When Ca4LaTe5 (I4/mmm, tetragonal) is calculated with r²SCAN+rVV10, quasi-harmonic to first order, at constant pressure, with the electrons' part, if any, the r2SCAN-calculated heat capacity Cp at room temperature is 247 J/(mol K). When Mg8WO4(SO4)7 (Cmm2, orthorhombic) is calculated with r²SCAN, quasi-harmonic to first order, at constant pressure, with the electrons' part, if any, the r2SCAN-calculated heat capacity Cp at room temperature is 787 J/(mol K). When carobbiite (KF) is calculated with r²SCAN, quasi-harmonic to first order, at constant pressure, with the electrons' part, if any, the r2SCAN-calculated heat capacity Cp at room temperature is 49.2 J/(mol K). Experiment gives it a heat capacity of 49.04 J/(mol K) (298 K). When Zn2SiO4-I is calculated with r²SCAN, quasi-harmonic to first order, at constant pressure, with the electrons' part, if any, the r2SCAN-calculated heat capacity Cp at room temperature is 123.2 J/(mol K). Experiment gives it a heat capacity of 29.118 cal/(mol K) (willemite, 298 K). We ran r²SCAN, quasi-harmonic to first order, at constant pressure, with the electrons' part, if any on cubic Gd2Ge2O7 and found that its r2SCAN-calculated heat capacity Cp at room temperature is 210 J/(mol K). When GdTa7O19 (P-6c2, hexagonal) is calculated with r²SCAN, quasi-harmonic to first order, at constant pressure, with the electrons' part, if any, the r2SCAN-calculated heat capacity Cp at room temperature is 508 J/(mol K). We ran r²SCAN, quasi-harmonic to first order, at constant pressure, with the electrons' part, if any on Mg2Ni4SnSb (P4/mmm) and found that its r2SCAN-calculated heat capacity Cp at room temperature is 198.4 J/(mol K). We ran r²SCAN, quasi-harmonic to first order, at constant pressure, with the electrons' part, if any on Lu2RuCu3Si4 (P-4m2, tetragonal) and found that its r2SCAN-calculated heat capacity Cp at room temperature is 230 J/(mol K). We ran r²SCAN, quasi-harmonic to first order, at constant pressure, with the electrons' part, if any on HfTiCoCu (F-43m, cubic) and found that its r2SCAN-calculated heat capacity Cp at room temperature is 97.2 J/(mol K). We ran r²SCAN, quasi-harmonic to first order, at constant pressure, with the electrons' part, if any on Ta5W4 (I4/mmm, tetragonal) and found that its r2SCAN-calculated heat capacity Cp at room temperature is 221.4 J/(mol K). When ScSnSbO6 (Cmmm, orthorhombic) is calculated with r²SCAN, quasi-harmonic to first order, at constant pressure, with the electrons' part, if any, the r2SCAN-calculated heat capacity Cp at room temperature is 166.5 J/(mol K). When Rh18Zn10AlB8 (P4/mbm) is calculated with r²SCAN, quasi-harmonic to first order, at constant pressure, with the electrons' part, if any, the r2SCAN-calculated heat capacity Cp at room temperature is 829 J/(mol K). We ran r²SCAN+rVV10, quasi-harmonic to first order, at constant pressure, with the electrons' part, if any on alpha-Bi2O3 (P21/c, monoclinic) and found that its r2SCAN-calculated heat capacity Cp at room temperature is 108.0 J/(mol K). Experimentally, it has a heat capacity of 113.88 J/(mol K) (monoclinic, 298 K). When LiEuSn (Pnma, orthorhombic) is calculated with r²SCAN, quasi-harmonic to first order, at constant pressure, with the electrons' part, if any, the r2SCAN-calculated heat capacity Cp at room temperature is 74.1 J/(mol K). When ZrTi2Ga4 (I4/mmm, tetragonal) is calculated with r²SCAN, quasi-harmonic to first order, at constant pressure, with the electrons' part, if any, the r2SCAN-calculated heat capacity Cp at room temperature is 168.7 J/(mol K). When ScAuGe (P63mc, hexagonal) is calculated with r²SCAN, quasi-harmonic to first order, at constant pressure, with the electrons' part, if any, the r2SCAN-calculated heat capacity Cp at room temperature is 73.2 J/(mol K). When SrV2O5 (Pmmn) is calculated with r²SCAN, quasi-harmonic to first order, at constant pressure, with the electrons' part, if any, the r2SCAN-calculated heat capacity Cp at room temperature is 150.4 J/(mol K). We ran r²SCAN, quasi-harmonic to first order, at constant pressure, with the electrons' part, if any on 413 MAX phase AlTi4N3 and found that its r2SCAN-calculated heat capacity Cp at room temperature is 152.8 J/(mol K). When it is measured, the heat capacity is 150 J/(mol K) (298 K). We ran r²SCAN, quasi-harmonic to first order, at constant pressure, with the electrons' part, if any on LaRhSn (P-62m, hexagonal) and found that its r2SCAN-calculated heat capacity Cp at room temperature is 76.2 J/(mol K). When Cu4Zn (I4/m) is calculated with r²SCAN, quasi-harmonic to first order, at constant pressure, with the electrons' part, if any, the r2SCAN-calculated heat capacity Cp at room temperature is 123.0 J/(mol K). When YAl (Pm-3m) is calculated with r²SCAN, quasi-harmonic to first order, at constant pressure, with the electrons' part, if any, the r2SCAN-calculated heat capacity Cp at room temperature is 48.0 J/(mol K). When FeAl3N4 (P63mc, hexagonal) is calculated with r²SCAN, quasi-harmonic to first order, at constant pressure, with the electrons' part, if any, the r2SCAN-calculated heat capacity Cp at room temperature is 128.8 J/(mol K). We ran r²SCAN, quasi-harmonic to first order, at constant pressure, with the electrons' part, if any on gamma-MoC and found that its r2SCAN-calculated heat capacity Cp at room temperature is 35.4 J/(mol K). Measurements on MoC (phase not stated) find a heat capacity of 30.9 J/(mol K) (298.15 K). When Ca2In2O5 (Pnma, orthorhombic) is calculated with r²SCAN, quasi-harmonic to first order, at constant pressure, with the electrons' part, if any, the r2SCAN-calculated heat capacity Cp at room temperature is 186.3 J/(mol K).